r2SCAN+rVV10 predicts that C4N4Te (P212121) has a V/N of 15.8 Å3/atom. When it is measured, the volume is 16.72 Å³/atom (173 K, diffraction).